Computed values

| formula | space group | system | theory | remark | formation energy [eV/atom] | measured |
|---|---|---|---|---|---|---|
| Au4Sn2BiSb | No. 119 | - | GGA-PBEsol | - | -0.1 | - |
| Y2FeGaC | P4/mmm | - | r²SCAN | - | -0.5 | - |
| SiS2 | No. 14 | - | r²SCAN+rVV10 | - | -0.8 | SiS2 (Ibam): formation enthalpy = -250 kJ/mol (298 K, thermochemical tables) |
| B5CN4 | No. 82 | - | r²SCAN | - | -0.9 | - |
| Sc3N2 | No. 164 | - | r²SCAN+D4 | - | -1.8 | - |
| CuIn4N4 | P-6m2 | - | r²SCAN | - | 0.1 | - |
| PdNiBr6 | R-3 | - | r²SCAN | not the ground state | -0.5 | - |
| Ca7TeBr12 | No. 148 | - | r²SCAN+rVV10 | - | -2.2 | - |
| GeIrO4 | No. 65 | - | r²SCAN | - | -1.3 | - |
| Ta4FeP | No. 124 | - | r²SCAN | - | -0.4 | - |
| PtAt2Br2 | No. 65 | - | r²SCAN+rVV10 | - | -0.2 | - |
| RbTaSI4 | No. 5 | - | DFT-LDA | - | -1.1 | - |
| AgCu2PS4 | I-42m | - | r²SCAN | - | -0.3 | - |
| NaCaSbCl6 | No. 149 | - | r²SCAN | - | -1.8 | - |
| (GaxAl1−x)2O3 (x = 0.375) | No. 167 | randomly substituted solid solution | r²SCAN | - | -2.8 | - |
| MgY2HfO6 | No. 14 | - | HSE | - | -3.5 | - |
| Ti2Rh5GaB2 | No. 127 | - | r²SCAN | - | -0.8 | - |
| Ni3Cu2Zn2 | No. 12 | - | r²SCAN | - | -0.1 | - |
| MgBeTe2 | No. 122 | - | r²SCAN | - | -0.7 | - |
| Ta2GaN | No. 194 | - | r²SCAN | - | -0.7 | - |
| Zr3Al | No. 59 | - | r²SCAN | - | -0.3 | - |
| Mg2Ni3As | No. 166 | - | GGA-PBEsol | - | -0.4 | - |
| Mn3B4 | No. 71 | - | BEEF-vdW | - | -0.4 | formation enthalpy = -236.4 kJ/mol (orthorhombic, 298 K) |
| In4Se3S | No. 186 | - | r²SCAN+rVV10 | - | -0.7 | - |